HSE run on Sr4Ca4Mn7TiO24 (Cm) finished: calculated smallest direct gap = 2.07 eV
HSE run on MgCoGe2O6 (P-1) finished: calculated smallest direct gap = 3.34 eV
HSE run on NaTa(BO3)2 (R-3) finished: calculated smallest direct gap = 6.03 eV, calculated electronic band gap Eg with SOC included = 5.65 eV, calculated direct gap Eg,dir with spin-orbit coupling included = 5.99 eV
r²SCAN run on wittichenite-type Cu3SbS3 finished: calculated smallest direct gap = 1.41 eV, calculated electronic band gap Eg with SOC included = 1.17 eV [lab value: Cu3SbS3 (I-43m): band gap 1.0 eV (approximate); Cu3SbS3 (phase not stated): band gap 1.83 eV (approximate value)]
r²SCAN run on copper aluminum bromide (CuAlBr4) (P-42c) finished: calculated smallest direct gap = 2.81 eV [lab value: optical gap 4.39 eV (powder, diffuse reflectance onset)]
r2SCAN+rVV10 run on MgGa2As2S4 (R-3m) finished: calculated smallest direct gap = 1.28 eV
HSE run on rubidium scandium fluoride (RbSc3F10) (Pmma) finished: calculated smallest direct gap = 8.31 eV, calculated electronic band gap Eg with SOC included = 8.23 eV
r²SCAN run on bismuth zinc sulfide (Bi2ZnS4) (C2/m) finished: calculated smallest direct gap = 1.79 eV, calculated electronic band gap Eg with SOC included = 1.23 eV
r2SCAN+rVV10 run on potassium lanthanum cerium sulfide (K3La2CeS6) (C2/m) finished: calculated smallest direct gap = 0.89 eV
HSE run on AgPb2TeO6 (R3) finished: calculated smallest direct gap = 0.60 eV
r2SCAN+U run on HoCdMnScO6 (P4/nmm) (remark: 4f levels left out) finished: calculated smallest direct gap = 1.23 eV
r²SCAN run on AcI3 (P63/m) finished: calculated smallest direct gap = 3.32 eV
HSE run on V2SiO4 (Fd-3m) finished: calculated smallest direct gap = 3.08 eV
HSE run on ordered ZnTe0.75S0.25 (P-43m) finished: calculated smallest direct gap = 2.02 eV
r²SCAN run on K2Li2PuS4 (C2/m) finished: calculated smallest direct gap = 1.05 eV, calculated electronic band gap Eg with SOC included = 0.86 eV
HSE run on Hg2GeSe4 (I-4) finished: calculated smallest direct gap = 1.25 eV [lab value: optical gap 1.17 eV (at an unstated temperature, by diffuse reflectance)]